Formula, Space group, System, Method, Remark, Result, lab value
tetragonal GaIr2Sr2Ge (001) surface, "P4mm, no. 99", terminated by Sr over Ga, r2SCAN meta-GGA, -, work function 1.97 eV, -
orthorhombic PdCoCsF6, "Imma, no. 74", -, r2SCAN+U, -, electron m* (∥ c) 5.0 mₑ; electron effective mass along a 11 mₑ; me*[010] 12 mₑ, -
monoclinic Tl5SbSe6, "C2/m, no. 12", -, r2SCAN+rVV10, -, density of states at the Fermi level with spin-orbit coupling 0.19 per eV per atom, -
Zr5C3N2, C2/m, "Nb substituting for Zr (site 3 of 3), 1 in 15", r2SCAN meta-GGA, -, N(E) within ~0.4 eV of EF 0.242 states/eV per atom, -
chalcopyrite InAgS2, "I-42d, no. 122", -, r2SCAN + SOC, "The undoped crystal's own electrons and holes change the coefficient by 10 μV/K or more up to 10¹⁸ per cm³ at 900 K, and the second set's often at heavier doping and lower temperature too. Those values hang on the gap, and on giving electrons and holes the same relaxation time. r2SCAN usually makes a gap too narrow. HSE06 gives these bands a gap of 1.48 eV", intrinsic conductivity per unit relaxation time (σ/τ) at T = 600 K 0.0016 ×10¹⁸ per Ω m s; intrinsic conductivity per unit relaxation time (σ/τ) at T = 900 K 0.045 ×10¹⁸ per Ω m s, -
cubic Cr2ZnTe4, "Fd-3m, no. 227", -, r2SCAN+rVV10, -, V/N 26.1 Å3/atom, -
orthorhombic AlMo5V6, "Immm, no. 71", -, r2SCAN meta-GGA, -, unscreened plasma energy of the conduction electrons 4.15 eV; lowest bare plasma energy over all polarisations 3.88 eV; position of the lowest plasmon resonance 12.97 eV; localised surface plasmon Q factor (−ε1/ε2) for 633 nm light 0.16; solar absorptivity of the opaque material 34 %; luminous transmittance T_lum for a 10 nm thin film 16 %, -
Ba4Mn3O10, Cmce, at 300 K, r2SCAN+U, -, force from third-order IFCs as % of that from second-order IFCs at classical thermal displacements 15; Γ_4ph as a percentage of Γ_total for heat-carrying phonons 8; percentage of κ_lat carried by phonon coherences 13, -
monoclinic ordered Sn0.5Si2.5N4, "Pm, no. 6", -, HSEsol+SOC, -, theoretical lowest direct band-gap energy E_dir 4.631 eV, -
Ti3SiN2, P63/mmc, -, r2SCAN meta-GGA, -, zz component of the Si electric-field-gradient tensor in its principal axis system -8.14 ×10²¹ V/m²; Si-site field-gradient asymmetry parameter 0.00; zz component of the N electric-field-gradient tensor in its principal axis system -0.14 ×10²¹ V/m²; N-site field-gradient asymmetry parameter 0.00; unsigned quadrupole coupling constant (QCC) of N 0.067 MHz; highest zero-field quadrupole resonance frequency of the N nuclei 0.050 MHz, -
Pnma NiGe(001) on Fm-3m BaSe(100), -, -, r2SCAN+rVV10, this method failed a lab check: work of separation, work of interfacial separation 0.68 J/m^2, -
LaV2Al20, Fd-3m, -, optB86b-vdW, -, lattice parameter a 14.557 Å, "a = 14.622 Å (CeCr2Al20-type cubic, powder, 300 K, X-ray diffraction)"